DFT results

- HfFe<sub>4</sub>Au (space group F-43m): r2SCAN total magnetic moment per atom 1.5 μB/atom
- LaNiGaAl (space group R3m): r2SCAN (remark: metallic, and in good metals electrons carry most of the heat) K/G 1.75, longitudinal sound velocity 4.97 km/s, transverse sound velocity 2.83 km/s, average acoustic velocity 3.15 km/s, Debye temperature 344 K, glass limit of κ<sub>lat</sub> 0.80 W/mK
- Y<sub>2</sub>O<sub>3</sub> (space group P6<sub>3</sub>cm): r2SCAN total magnetic moment per atom 0.0 μB/atom
- TbCoSi (space group Pnma): r2SCAN Tb-5d N(E<sub>F</sub>) per eV per Tb atom 0.50, Co-3d N(E<sub>F</sub>) per eV per Co atom 0.76, Si-3p N(E<sub>F</sub>) per eV per Si atom 0.33
- Y3Ru2In (space group P4/mmm), -2% biaxial strain in the (110) plane: HSE06 minimum optical phonon frequency ω<sub>min</sub> at the Γ point (imaginary modes negative) 66.53 cm-1
- MgHf<sub>2</sub>Ir<sub>3</sub> (space group P4/mmm): r2SCAN incompressibility 176 GPa
- spinel LiTi2O4 (space group Fd-3m): MS2 longitudinal sound speed c<sub>l</sub> 7.83 km/s, shear-wave speed 4.27 km/s, Debye temperature 646 K; vs experiment: Debye temperature = 657 K (normal spinel, ceramic, calorimetric, specific heat)
- cesium mercury titanium iodide (CsHg2TiI8) (space group No. 2): r2SCAN+U+rVV10 electron occupation of the 5p subshell per iodine atom 5.4, centroid of the occupied I 5p PDOS (E<sub>VBM</sub> = 0) -1.71 eV
- CdIn4As4S (space group R3m), at 600 K: r2SCAN+rVV10 phononic part of the thermal conductivity for heat flow along the crystallographic a axis 6.0 W/mK, lattice thermal conductivity along the b axis 6.0 W/mK, c-axis lattice thermal conductivity 5.0 W/mK
- B1 CaO, -1.6% equibiaxial strain in (111): r2SCAN minimum optical phonon frequency ω<sub>min</sub> at the Γ point (imaginary modes negative) 298.9 cm-1, direction-averaged optical dielectric constant 3.536, directionally averaged long-wavelength refractive index 1.880, Δn (n<sub>e</sub> − n<sub>o</sub>) 0.012; vs experiment: unstrained CaO (Fm-3m): electronic permittivity = 3.27, refractive index = 1.82
- LaMg<sub>2</sub>Au<sub>2</sub>Ge<sub>2</sub> (space group R-3m): r2SCAN worst-axis resistivity scaling figure of merit ρ<sub>0</sub> × λ 27.2 ×10⁻¹⁶ Ω m²
- BaSm<sub>2</sub>PtO<sub>5</sub> (space group P4/mbm), barium vacancy: HSE06 (remark: further charges may be stable; 4f levels left out) transition level ε(1-/2-) measured from the VBM 0.62 eV, transition level ε(1-/2-) measured down from the CBM 3.28 eV
- ordered Mn<sub>3</sub>In<sub>0.5</sub>Ga<sub>0.5</sub>C (space group Fm-3m), uniaxial [001] strain of -1%: r2SCAN minimum optical phonon frequency ω<sub>min</sub> at the Γ point (imaginary modes negative) 106.0 cm-1
- fluorite-type SrCl2 (space group Fm-3m), electrons: r2SCAN with spin–orbit coupling Seebeck coefficient (1e+18 cm⁻³ doping, 300 K) -559 μV/K, Seebeck coefficient (1e+19 cm⁻³ doping, 300 K) -362 μV/K, Seebeck coefficient (1e+20 cm⁻³ doping, 300 K) -177 μV/K, Seebeck coefficient (1e+21 cm⁻³ doping, 300 K) -51 μV/K
- Pu3Si2 (space group P21/c): r2SCAN ρ<sub>calc</sub> 11.1 g/cm³; vs experiment: Pu3Si2 (tetragonal, P4/mbm): density = 11.33 g/cm³
- thenardite (Na2SO4) (space group Fddd), holes: HSE06 with spin–orbit coupling (remark: The holes are so heavy that they may hop rather than move in bands, which the calculation assumes) Seebeck coefficient (1e+18 cm⁻³ doping, 300 K) 777 μV/K, Seebeck coefficient (1e+19 cm⁻³ doping, 300 K) 579 μV/K, Seebeck coefficient (1e+20 cm⁻³ doping, 300 K) 380 μV/K, Seebeck coefficient (1e+21 cm⁻³ doping, 300 K) 182 μV/K